DFT results

NaPaN2 (#166) was studied in r²SCAN, where its energy above the convex hull equals 0.0 meV per atom, its crystal binding energy relative to isolated atoms equals 5.69 eV/atom, its theoretical density equals 7.53 g cm⁻³ and its ΔHf (incl. SOC) equals -1.458 eV/atom.
Within GGA-PBEsol, Lu2Mo2C3 (#12) (+0.75% (001) biaxial strain) is found to have a near-Fermi-level density of states (DOS, window half-width ≈ 0.2 eV) of 0.304 states/eV per atom, an energy difference ΔE with respect to the unstrained lattice of 1.734 meV per atom and a ⟨σ∥⟩ (tension positive) of 2.756 GPa.
the 1L WSSe (Se side down)/Td-WTe2 interface was studied in r2SCAN+rVV10, where its ideal work of separation (unrelaxed) equals 0.272 J m⁻², its interfacial spacing equals 3.54 Å, its contact work function equals 4.49 eV and its shift of the vacuum level caused by the 2D overlayer equals 0.749 eV.
ZnCl2(010) on a CsS(101) substrate, lattice match 2 was studied in r2SCAN+rVV10, where its work of interfacial separation equals 0.655 J m⁻², its minimum atom–atom distance between film and substrate equals 2.25 Å and its interface dipole (ID) equals 3.07 eV.
Within r²SCAN, Ni6PdAl (#123) is found to have a density of states at the Fermi level of 0.94 per eV per atom.
amorphous N42W41Si17 was studied in r²SCAN (remark: a learned potential made the glass), where its Kubo-Greenwood resistivity at 300 K equals 532 μΩ-cm.
Fe2MnAl (F-43m) was studied in r²SCAN, where its elastic stiffness constant C11 equals 189 GPa, its elastic stiffness constant C12 equals 134 GPa and its elastic stiffness constant C44 equals 122 GPa.
As vacancy in InAsS4 (I-4) (in the growth that favours it most) was studied in r2SCAN+rVV10 with HSE06 band edges (remark: further charges may be stable), where its defect formation energy at mid-gap equals 1.52 eV.
Within LAK, alpha-CsCl (Pm-3m) is found to have an E_form of -2.3 eV/atom. As measured, it has a formation enthalpy of -443.1 kJ/mol (298.15 K, evaluated thermochemical data).
Hf3SnN2 (#194) was studied in r²SCAN, where its color coordinate L* equals 83, its CIE 1976 a* coordinate equals 0.00, its color parameter b* equals 2 and its CIELAB chroma C* equals 2.
Electron transport in RuSbS (#14) was studied in r2SCAN+SOC (remark: The undoped crystal's own electrons and holes change the coefficient by 10 μV/K or more up to 10¹⁹ per cm³ at 900 K, and the second set's often at heavier doping and lower temperature too. Those values hang on the gap, and on giving electrons and holes the same relaxation time. r2SCAN usually makes a gap too narrow. HSE06 gives these bands a gap of 1.49 eV), where its Seebeck coefficient at 600 K and a carrier concentration of 1e+18 cm⁻³ equals -746 μV/K, its Seebeck coefficient at 600 K and a carrier concentration of 1e+19 cm⁻³ equals -549 μV/K, its Seebeck coefficient at 600 K and a carrier concentration of 1e+20 cm⁻³ equals -356 μV/K and its Seebeck coefficient at 600 K and a carrier concentration of 1e+21 cm⁻³ equals -188 μV/K.
La2TaIr4Si3 (P-4m2) was studied in r²SCAN, where its plasma energy equals 2.38 eV, its square root of the mean-square Fermi velocity equals 2.26 ×10⁵ m/s, its ρ·λ equals 25.0 ×10⁻¹⁶ Ω m², its smallest intraband plasma frequency equals 1.28 eV, its maximum plasma frequency equals 2.78 eV and its figure of merit ρλ along the optimal transport axis equals 19.6 ×10⁻¹⁶ Ω m².
Within r2SCAN+rVV10, Rh4InBi12 (#204) is found to have a Vzz at the Rh nucleus of -0.34 ×10²¹ V/m², an asymmetry parameter η of the Rh EFG tensor of 0.00, a Vzz at the In nucleus of 0.00 ×10²¹ V/m², a Vzz at the Bi nucleus of -35.9 ×10²¹ V/m², an asymmetry parameter η of the Bi EFG tensor of 0.61 and a size of the Bi NMR quadrupolar coupling CQ of 366 MHz.
Within r²SCAN, MgZr3C2N2 (#166) is found to have a volume of 12 A^3/atom.
Within r²SCAN, ZrFe4Ni (#216) is found to have an unscreened Drude plasma energy of 3.06 eV, a lowest plasmon energy ħω_pl of 10.60 eV, a −Re(ε)/Im(ε) at a wavelength of 633 nm of 0.30, a solar absorptance of an opaque sample of 38 %, a visible light transmittance of a 10 nm film of 19 % and an avg. Im ε_inter for λ from 800 to 2500 nm of 48.
SbOBr3 (#12) was studied in MACE-MPA-0 (machine-learned potential) (remark: doubtful: it includes the strain energy of another functional's geometry), where its E_form equals -0.7 eV/atom.
Within PET-OMat-S (machine-learned potential), MoIr5 (#65) (at a pressure of 4 GPa) is found to have a volume of 14 A^3/atom.
L10 NbIr was studied in vdW-DF3-opt2, where its shear modulus (isotropic average) equals 111 GPa, its polycrystalline elastic modulus E equals 293 GPa, its polycrystalline Poisson's ratio ν equals 0.321, its elastic stiffness coefficient c11 equals 455 GPa, its elastic stiffness coefficient c12 equals 143 GPa and its elastic stiffness coefficient c13 equals 201 GPa. In experiments on NbIr (P4/mmm), the Young's modulus is 268 GPa (L1_0).
BaV4F12 (#139) was studied in r2SCAN+U, where its Ba 5d PDOS at EF (states/eV/Ba atom) equals 0.010, its V 3d PDOS at EF (states/eV/V atom) equals 0.93 and its F 2p PDOS at EF (states/eV/F atom) equals 0.030.
Within r2SCAN with HSE06 band edges, F_{O} in high-pressure clinoenstatite (magnesium metasilicate) (#15) (Wyckoff position 8f (0.12, 0.27, 0.13), at the chemical potential limit most favorable to the defect) is found to have a defect formation energy at mid-gap of 0.64 eV.
Within r2SCAN+SOC, electron transport in Ag2B2Se3S (#5) is found to have a highest power factor normalised by the relaxation time at 300 K with a Seebeck coefficient of magnitude no less than 100 microvolts per K of 2.3 ×10¹⁰ W/(m K² s) and a highest power factor normalised by the relaxation time at 600 K with a Seebeck coefficient of magnitude no less than 100 microvolts per K of 8.0 ×10¹⁰ W/(m K² s).
NaMn(SO4)2 (P-1) was studied in r2SCAN+U, where its energy above the convex hull equals 0.0 meV per atom and its theoretical density equals 3.05 g cm⁻³.
TiRuOsSi (#216) was studied in r²SCAN, where its energy above the convex hull equals 0.0 meV per atom, its crystal binding energy relative to isolated atoms equals 6.78 eV/atom, its theoretical density equals 11.39 g cm⁻³ and its ΔHf (incl. SOC) equals -0.824 eV/atom.
Within r²SCAN, Zr3Pt2AuZn3 (#189) is found to have an average Zr Bader charge of 1.75 e, an average Pt Bader charge of -1.96 e, an average Au Bader charge of -1.36 e and an average Zn Bader charge of 0.02 e.